Experimental results

Q: What cell volume has been measured for MgHPO3(H2O)6 (R3, hexagonal axes, Z = 3, hexagonal setting)?
A: 614.5 Å³, or 8.53 Å³ per atom.

Task: give the experimental result for C6H2F2IN (P-1, 48 atoms per cell, 150 K, diffraction).
Answer: cell volume 695.7 Å³, or 14.49 Å³ per atom

Q: What cell volume has been measured for C5H6N (Cc, Z = 8, 100 K, diffraction)?
A: 850.7 Å³, or 8.86 Å³ per atom.

Task: give the experimental result for La4Rh3 (I-43d, Z = 4, diffraction).
Answer: cell volume 719.6 Å³, or 25.70 Å³ per atom

Task: give the experimental result for Cu6GeWS8 (catamarcaite, P63mc, 32 atoms per cell).
Answer: cell volume 607.4 Å³, or 18.98 Å³ per atom

Q: What cell volume has been measured for K2RuNCl5O (P212121, Z = 4, diffraction)?
A: 947.7 Å³, or 23.69 Å³ per atom.

Q: What cell volume has been measured for PbSe (Fm-3m, 8 atoms per cell, powder, X-ray diffraction)?
A: 231.5 Å³, or 28.93 Å³ per atom.

Q: What cell volume has been measured for CuRh2Se4 (cubic spinel, Fd-3m, Z = 8, ceramic, X-ray diffraction)?
A: 1083 Å³, or 19.34 Å³ per atom.

Task: give the experimental result for Ti2SC (hexagonal, P63/mmc, 8 atoms per cell).
Answer: cell volume 99.32 Å³, or 12.42 Å³ per atom

Q: What cell volume has been measured for Cs2Mo6S6 (Tl2Mo6Se6 type, P63/m, Z = 1, single crystal, X-ray diffraction)?
A: 328.6 Å³, or 23.47 Å³ per atom.

Task: give the experimental result for LiCl (rock salt, Fm-3m, 8 atoms per cell).
Answer: cell volume 136.6 Å³, or 17.07 Å³ per atom

Q: What cell volume has been measured for CsCrF5 (Pnma, Z = 4, 200 K, diffraction structure determination)?
A: 476.5 Å³, or 17.02 Å³ per atom.

Q: What cell volume has been measured for Sr3Fe2Cl2O5 (I4/mmm, 24 atoms per cell, diffraction)?
A: 367.5 Å³, or 15.31 Å³ per atom.

Q: What cell volume has been measured for FeSe (P4/nmm, Z = 2, powder, 300 K, synchrotron X-ray diffraction)?
A: 78.35 Å³, or 19.59 Å³ per atom.

Task: give the experimental result for KHF2 (I4/mcm, Z = 4, diffraction).
Answer: cell volume 218.9 Å³, or 13.68 Å³ per atom

Task: give the experimental result for Cs2KPdF6 (tetragonal distorted elpasolite, I4/mmm, Z = 2).
Answer: cell volume 380.6 Å³, or 19.03 Å³ per atom

Q: What cell volume has been measured for Y3Cu2Al7 (R-3m, hexagonal axes, Z = 3, polycrystal, powder XRD)?
A: 663.4 Å³, or 18.43 Å³ per atom.

Q: What cell volume has been measured for KNa2 (P63/mmc, Z = 4, diffraction)?
A: 597.1 Å³, or 49.76 Å³ per atom.

Q: What cell volume has been measured for KPH2O4 (P212121, 32 atoms per cell, diffraction)?
A: 383.8 Å³, or 11.99 Å³ per atom.

Task: give the experimental result for V2GeC (Cr2AlC type, P63/mmc, Z = 2).
Answer: cell volume 95.54 Å³, or 11.94 Å³ per atom

Task: give the experimental result for MgSiO3 (Pnma, Z = 4, diffraction).
Answer: cell volume 162.3 Å³, or 8.12 Å³ per atom

Task: give the experimental result for NaCrS2 (R-3m, hexagonal axes, 12 atoms per cell, 4 K, diffraction).
Answer: cell volume 212.1 Å³, or 17.67 Å³ per atom

Q: What cell volume has been measured for Ba4NaRu3O12 (P63mc, Z = 2, diffraction)?
A: 559.8 Å³, or 13.99 Å³ per atom.

Q: What cell volume has been measured for NaSbF6 (Fm-3m, 32 atoms per cell, powder X-ray diffraction)?
A: 548.1 Å³, or 17.13 Å³ per atom.

Q: What cell volume has been measured for ScMnO3 (hexagonal, P63cm, 30 atoms per cell)?
A: 329.1 Å³, or 10.97 Å³ per atom.

Q: What cell volume has been measured for Ce2CoSi3 (AlB2-derived hexagonal, P6/mmm, 12 atoms per cell, X-ray diffraction)?
A: 238.7 Å³, or 19.89 Å³ per atom.

Q: What cell volume has been measured for Na2Cu3Si4O12 (Pnma, Z = 4, diffraction)?
A: 1041 Å³, or 12.39 Å³ per atom.

Task: give the experimental result for BaDy2O4 (Pnma, 28 atoms per cell, 0.07 K, neutron powder diffraction).
Answer: cell volume 437.4 Å³, or 15.62 Å³ per atom

Task: give the experimental result for DyCoO3 (Pnma, 20 atoms per cell, diffraction).
Answer: cell volume 206.9 Å³, or 10.34 Å³ per atom

Task: give the experimental result for Tb3Si2Ni (Pnma, Z = 4, polycrystal, 298 K, powder X-ray diffraction).
Answer: cell volume 524.4 Å³, or 21.85 Å³ per atom

Q: What cell volume has been measured for CeGe3Rh (I4mm, 10 atoms per cell, 300 K, neutron powder diffraction)?
A: 193.7 Å³, or 19.37 Å³ per atom.

Q: What cell volume has been measured for NdB4Os4 (P42/n, Z = 2, diffraction)?
A: 228.7 Å³, or 12.71 Å³ per atom.